Simulation summary

## C₁₄N₂H₆SeS (#1)
ωB97X results
computed energy gap: 6.75 eV

## ilmenite-type ZnGeO₃
r²SCAN results
computed E_g^dir: 3.36 eV

## Zr₆Fe₇Al₁₆ (#225)
r²SCAN results
minimum iron–aluminum bond distance d_min: 2.48 angstrom
minimum zirconium–aluminum bond distance d_min: 2.87 angstrom

## Heusler MnRh₂Al
r²SCAN results
mean atomic volume: 13.6 A^3/atom

## AgRhS₂ (#166)
GGA-PBEsol results
single-crystal elastic constant C13: 82.66 GPa
single-crystal elastic constant C33: 264.2 GPa
single-crystal elastic constant C44: 10.14 GPa
Poisson's ratio (Voigt–Reuss–Hill average): 0.387

## Ru₃Pt₂ (#194)
r²SCAN results
G: 135 GPa
modulus of elasticity: 353 GPa

## Sc₆GeS₄ (#63)
r²SCAN results
mean atomic volume: 18.8 A^3/atom

## BaAl₂O₄ (#40), hole transport
r2SCAN + spin-orbit coupling results
maximum power factor per unit relaxation time (PF/τ) at 600 K: 21 ×10¹⁰ W/(m K² s)
maximum power factor per unit relaxation time (PF/τ) at 900 K: 26 ×10¹⁰ W/(m K² s)

## Ba₂Mn(BO₃)₂ (#166), temperature: 300 K
r2SCAN+U results
heat-carrier mean free path (median): 2.2 nm
median v_g of heat-carrying phonons: 2.1 km s⁻¹
median lifetime of heat-carrying phonons: 0.85 ps

## K₂BaIrO₄ (#119)
SCAN results
largest single-site spin moment (m_max): 1.652 μB

## B2 HfRu
vdW-DF-cx results
net magnetization: 0.00 μB/atom

## rhombohedral Cr₂S₃
HSE results
computed energy gap: 1.34 eV
experiment: band gap 0.98 eV (powder, UV-Vis absorption)